Mg5TaO3N3 in P1 | r2SCAN | atomic volume: 9.8 Å3/atom
hexagonal yttrium(III) iodide in No. 193 | r2SCAN+rVV10 | atomic volume: 43.6 Å3/atom [measured: YI3 (R-3): volume 42.23 Å³/atom (293 K, diffraction)]
trigonal SiAsH in No. 156 | HSE06+D3 | atomic volume: 18.1 Å3/atom
Au2S in Pn-3m, at 2 GPa | PET-MAD-S 1.6 (machine-learned potential) | atomic volume: 24.1 Å3/atom [measured: Au2S (Pn-3m) at ambient pressure: volume 21.09 Å³/atom (diffraction)]
ThCBr in C2/m | r2SCAN+rVV10 | atomic volume: 23.4 Å3/atom
tetragonal AgLiTe in No. 129 | r2SCAN+rVV10 | atomic volume: 23.2 Å3/atom
tetragonal anhydrous lithium hydroxide in No. 129 | r2SCAN+rVV10 | atomic volume: 8.5 Å3/atom [measured: volume 9.08 Å³/atom (diffraction)]
gallium(III) arsenide, at a pressure of 8 GPa | LDA | atomic volume: 20.5 Å3/atom [measured: GaAs (F-43m) at ambient pressure: volume 22.59 Å³/atom (diffraction)]
tetragonal TiNa4S4 in No. 114 | r2SCAN+rVV10 | atomic volume: 22.4 Å3/atom
rhombohedral Au3K3P2 in No. 166 | r2SCAN | atomic volume: 26.9 Å3/atom
tetragonal ordered Cd0.5Zn0.5Se in No. 115, [001] axis strained uniaxially by -1% | PBE+D3(BJ) | atomic volume: 25.3 Å3/atom
rhombohedral Na2GeTeO6 in No. 146 | PBE | atomic volume: 12.6 Å3/atom [measured: Na2GeTeO6 (P-31c): volume 11.96 Å³/atom (diffraction)]
tetragonal ZnAgKS2 in No. 119 | r2SCAN | atomic volume: 22.1 Å3/atom
ideal β-cristobalite GeO2 in Fd-3m | HSE06 | atomic volume: 20.7 Å3/atom [measured: GeO2 (P42/mnm): volume 9.20 Å³/atom (diffraction)]
triclinic PtHg2I6 in No. 2 | vdW-DF3-opt2 | atomic volume: 36.3 Å3/atom
Mg3Co2O6 in C2/m | r2SCAN | atomic volume: 9.1 Å3/atom
trigonal bromine chloride in No. 144 | HSE06+D3 | atomic volume: 30.4 Å3/atom
rhombohedral ordered PbS0.5Se0.5 in No. 166 | PBEsol | atomic volume: 27.0 Å3/atom
trigonal CdSb2O6 in No. 162 | optB86b-vdW | atomic volume: 13.0 Å3/atom
cubic Zn4SeO3 in No. 215 | PET-OMAD-S (machine-learned potential) | atomic volume: 13.9 Å3/atom
tetragonal BiCuOTe in No. 129 | PET-OMat-S (machine-learned potential) | atomic volume: 20.0 Å3/atom
tetragonal Fe2CsO4 in No. 82 | r2SCAN+U | atomic volume: 19.2 Å3/atom
triclinic Ga2Si4O11 in No. 1 | r2SCAN | atomic volume: 13.7 Å3/atom
cinnabar-type HgSe in P3121 | r2SCAN+rVV10 | atomic volume: 26.1 Å3/atom [measured: HgSe (F-43m): volume 28.15 Å³/atom (diffraction)]
monoclinic AlGa2Li3O6 in No. 12 | r2SCAN | atomic volume: 8.5 Å3/atom
La3FeSb6 in C2 | r2SCAN | atomic volume: 29.6 Å3/atom
cubic AlMoTi2 in No. 225 | PBEsol | atomic volume: 15.5 Å3/atom
zinc-blende BP in F-43m, -1.5% uniaxial strain along [110] | PET-MAD-S 1.6 (machine-learned potential) | atomic volume: 11.6 Å3/atom [measured: unstrained BP (F-43m): volume 11.68 Å³/atom (diffraction)]
zinc blende cadmium(II) sulfide in No. 216, (111) plane strained biaxially by -1% | Stillinger-Weber (force field) | atomic volume: 24.5 Å3/atom [measured: unstrained CdS (F-43m): volume 24.81 Å³/atom (diffraction)]
monoclinic cobalt diiodide in No. 5 | r2SCAN+U | atomic volume: 68.1 Å3/atom
Rb2Cu2TiS4 in P42/mcm | r2SCAN+rVV10 | atomic volume: 22.5 Å3/atom [measured: volume 22.95 Å³/atom (153 K, diffraction)]
orthorhombic InLaSrTe3 in No. 44 | HSE06 | atomic volume: 37.1 Å3/atom